First-principles data

zirconium selenide (Zr2Se) (#194), +1.5% (11-20) biaxial strain, out-of-plane dimension fixed; PET-MAD-S 1.6 (machine-learned potential) (remark: without LO-TO splitting); highest phonon wavenumber at q = 0 (without LO–TO splitting): 212 1/cm
potassium cadmium tin bromide (K2CdSnBr6) (#146); r2SCAN (remark: without LO-TO splitting); highest phonon wavenumber at q = 0 (without LO–TO splitting): 159 1/cm
LiGe3N4 (Pbca); r2SCAN+rVV10 (remark: without LO-TO splitting); highest phonon wavenumber at q = 0 (without LO–TO splitting): 962 1/cm
C7H7CoNO6 (#15); r2SCAN+rVV10 (remark: without LO-TO splitting); highest phonon wavenumber at q = 0 (without LO–TO splitting): 3441 1/cm
indium zirconium telluride (In4ZrTe4) (#2); PET-OMAD-S+D3(BJ) (machine-learned potential) (remark: without LO-TO splitting); highest phonon wavenumber at q = 0 (without LO–TO splitting): 199 1/cm
cesium rubidium potassium iodide (Cs2Rb3KI6) (#12); r2SCAN+rVV10 (remark: without LO-TO splitting); highest phonon wavenumber at q = 0 (without LO–TO splitting): 98 1/cm
lanthanum iridium germanide (LaIrGe3) (#107); r2SCAN (remark: without LO-TO splitting); highest phonon wavenumber at q = 0 (without LO–TO splitting): 252 1/cm
silver vanadium oxide (AgVO3) (#11); r2SCAN (remark: without LO-TO splitting); highest phonon wavenumber at q = 0 (without LO–TO splitting): 897 1/cm; vs experiment: AgVO3 (C2/c): highest zone-centre phonon 930 cm⁻¹ (powder, ATR-FTIR)
O6 Se1 Sr1 V1 (#163); r2SCAN (remark: without LO-TO splitting); highest phonon wavenumber at q = 0 (without LO–TO splitting): 754 1/cm
La1 Mn1 O6 Sb1 (#149); HSE06 (remark: without LO-TO splitting); highest phonon wavenumber at q = 0 (without LO–TO splitting): 707 1/cm
Ta-Al-Cu compound TaAlCu4 (#216); HSE06 (remark: without LO-TO splitting); highest phonon wavenumber at q = 0 (without LO–TO splitting): 358 1/cm
HoCrO4 (I4122); r2SCAN+U (remark: without LO-TO splitting); highest phonon wavenumber at q = 0 (without LO–TO splitting): 902 1/cm
calcium titanium oxide (CaTi2O4) (#63); PBEsol+U (remark: without LO-TO splitting); highest phonon wavenumber at q = 0 (without LO–TO splitting): 710 1/cm
indium gallium aluminum nitride (In2GaAl2N5) (#119); PBEsol (remark: without LO-TO splitting); highest phonon wavenumber at q = 0 (without LO–TO splitting): 731 1/cm
HfTi2InC (P4/mmm); HSE06 (remark: without LO-TO splitting); highest phonon wavenumber at q = 0 (without LO–TO splitting): 644 1/cm
Al1 As1 In2 P2 (#8), 1.5 GPa; HSE06 (remark: without LO-TO splitting); highest phonon wavenumber at q = 0 (without LO–TO splitting): 420 1/cm